Ni3GaH [Pm-3m]
functional: r2SCAN meta-GGA
formation energy: -0.3 eV per atom

SiGe(110) with a CuInS2(110) overlayer
functional: r²SCAN+rVV10 with dielectric-dependent hybrid r²SCAN band edges
remark: not checked against measurements
valence offset (film less substrate): -0.81 eV
conduction offset (film less substrate): -0.67 eV

Yb-Au compound YbAu4 [I4/m, no. 87], (121)-oriented surface, outermost layer YbAu4, subsurface YbAu4
functional: r2SCAN meta-GGA
outer atoms move out from slab middle (Au): 0.00 Å
outer atoms move out from slab middle (Yb): 0.10 Å

Pt3S2 [R32]
functional: r2SCAN meta-GGA
formation energy: 0.0 eV per atom

Mn-Mo-Cr-Ru compound Mn2Mo2Cr3Ru [Pmmm, no. 47], under 6 GPa
functional: PBEsol+DMFT
largest lasting moment of a d shell in the paramagnet: 2.684 μB
largest instantaneous moment of a d shell: 3.096 μB

gadolinium bromotungstate [P-1, no. 2]
functional: r2SCAN meta-GGA
effective density of valence states at 300 K: 2.1e+20 per cm³
distance to the next valence band of its spin: 0.59 eV
distance to the valence top of the other spin: 0.03 eV

CuPtS2 (copper platinum sulfide) [Pmmm, no. 47]
functional: the learned potential PET-MAD, at its own relaxed structure and not DFT's
volume in a learned potential, at its own relaxed structure: 18.18 Å³ per atom
formation energy in a learned potential, at its own relaxed structures: -0.344 eV per atom
energy above rivals in a learned potential, at its own relaxed structures: 67 meV per atom

Ta-Co-Al compound Ta3Co8Al [P3m1, no. 156]
functional: r2SCAN meta-GGA
plasma frequency: 2.20 eV
rms Fermi velocity: 1.47 ×10⁵ m/s
resistivity times mean free path: 16.0 ×10⁻¹⁶ Ω m²
lowest plasma frequency: 2.15 eV
highest plasma frequency: 2.22 eV
resistivity times mean free path along best axis: 15.8 ×10⁻¹⁶ Ω m²

Sr-Zn-Al compound Sr2Zn3Al5 [P-4m2, no. 115]
functional: DFT (PBEsol)
formation energy: -0.2 eV per atom

silver pyrosulfate [C2/m, no. 12]
functional: r2SCAN meta-GGA
field gradient Vzz (Ag): 4.10 ×10²¹ V/m²
field gradient's asymmetry (Ag): 0.19
field gradient Vzz (S): 9.64 ×10²¹ V/m²
field gradient's asymmetry (S): 0.02
quadrupole coupling size (S): 16.2 MHz
highest NQR line (S): 8.09 MHz

RbCeP2S6 [P2_1/c, no. 14]
functional: r²SCAN+rVV10
nearest neighbours (P–S): 2.00 Å
nearest neighbours (Ce–S): 2.97 Å
nearest neighbours (Rb–S): 3.29 Å

K2UTe3O12 [R-3m, no. 166]
functional: r2SCAN meta-GGA
formation energy: -1.7 eV per atom

Ba2CeThO6 (barium cerium thorium oxide) [P2_1/c, no. 14]
functional: r²SCAN shifted to the HSE06 gap
refractive index at long wavelengths: 1.98
electronic permittivity: 3.92
refractive index at 589 nm: 2.02
birefringence at long wavelengths: 0.018
birefringence at 589 nm: 0.019
Abbe number: 32

Ni(VO)2(PO4)2 [P2_1/c, no. 14]
functional: HSE06 hybrid DFT
theoretical band gap: 3.4 eV

La5Sb2NSe [P4/mmm, no. 123]
functional: r²SCAN+rVV10
states at Fermi level with spin-orbit coupling: 0.75 per eV per atom

K2Ni3S4 (potassium nickel sulfide) [Fddd, no. 70]
functional: r2SCAN meta-GGA
nearest neighbours (Ni–S): 2.19 Å
nearest neighbours (K–S): 3.35 Å

orthorhombic BaTiO3(100)/ScAuSn(100) interface
functional: r²SCAN+rVV10
work of separation: 1.53 J/m²
shortest distance across: 2.02 Å
interface dipole: -0.13 eV

AgAs3O8 [C2/m, no. 12]
functional: r2SCAN meta-GGA
hole mass (at 4° from a): 4.3 m_e
hole mass (at 4° from the normal to the ab plane): 8.8 m_e
hole mass (along b): 9.5 m_e

beta-beryllium oxide
functional: full matrix elements in PBEsol, on HSE06's bands
hole mobility from full matrix elements: 87 cm²/(V s)

a-Ni50Y50
functional: r2SCAN meta-GGA
remark: a learned potential made the glass; not converged
thermopower at 300 K: -1.4 μV/K

Ir(100) on monoclinic Ga2O3(100)
functional: r²SCAN+rVV10 with HSE06 band edges
remark: this method failed a lab check: a barrier's change between two metals on one substrate
electron barrier: 0.779 eV
hole barrier: 3.39 eV
measured: Ir on Ga2O3 (β): Schottky barrier for electrons = 1.29 eV (n-type, e-beam evaporated contact, ideality factor 1.45, I-V)

NiAl(110)/tetragonal GeO2(110) interface
functional: r²SCAN+rVV10
remark: this method failed a lab check: work of separation
work of separation: 1.45 J/m²

CoInTiS3 (cobalt indium titanium sulfide) [P2_1/m, no. 11]
functional: r2SCAN meta-GGA
field gradient Vzz (Co): 1.76 ×10²¹ V/m²
field gradient's asymmetry (Co): 0.85
quadrupole coupling size (Co): 17.9 MHz
highest NQR line (Co): 3.55 MHz
field gradient Vzz (In): 6.66 ×10²¹ V/m²
field gradient's asymmetry (In): 0.96

Cs3Tl2Te4 (cesium thallium telluride) [C2/c, no. 15]
functional: r²SCAN+rVV10
states at Fermi level with spin-orbit coupling: 0.33 per eV per atom

Zr4Ir7Ga6 [Im-3m]
functional: r2SCAN meta-GGA
bulk modulus: 205 GPa

CdAt2 [R-3m, no. 166]
functional: r²SCAN+rVV10
nearest neighbours (Cd–At): 3.08 Å

GaTi5S8 (gallium titanium sulfide) [C2/m, no. 12]
functional: r2SCAN meta-GGA
states at the Fermi level per eV per atom of its element (Ga 4s): 0.016
states at the Fermi level per eV per atom of its element (Ga 4p): 0.18
states at the Fermi level per eV per atom of its element (Ti 3d): 0.98
states at the Fermi level per eV per atom of its element (S 3p): 0.074

Mo-Mn-Fe compound Mo2Mn3Fe [P6_3/mmc, no. 194]
functional: r2SCAN meta-GGA
unscreened plasma energy of free electrons: 2.48 eV
lowest plasmon: 10.13 eV
sunlight absorbed by an opaque piece: 36 %
daylight through a 10 nm film: 11 %
mean interband ε2 from 800 to 2500 nm: 60

PoTeSe4 [P2/m, no. 10], under +5.4% shear between [100] and [010]
functional: DFT-LDA
lowest optical phonon at the zone centre (negative if imaginary): 18.78 cm⁻¹

VP4O12 [C2/c, no. 15]
functional: r²SCAN+U
energy above hull: 38 meV/atom
density: 2.94 g/cm³

perovskite-type cadmium metagermanate
functional: MACE-MPA-0 (machine-learned potential)
volume: 11 Å³ per atom
measured: CdGeO3 (C2/c): volume = 12.98 Å³/atom (diffraction)

ScPd3(100)/Cu3NbSe4(100) interface
functional: r²SCAN+rVV10
shortest distance across: 2.54 Å
interface dipole: 0.08 eV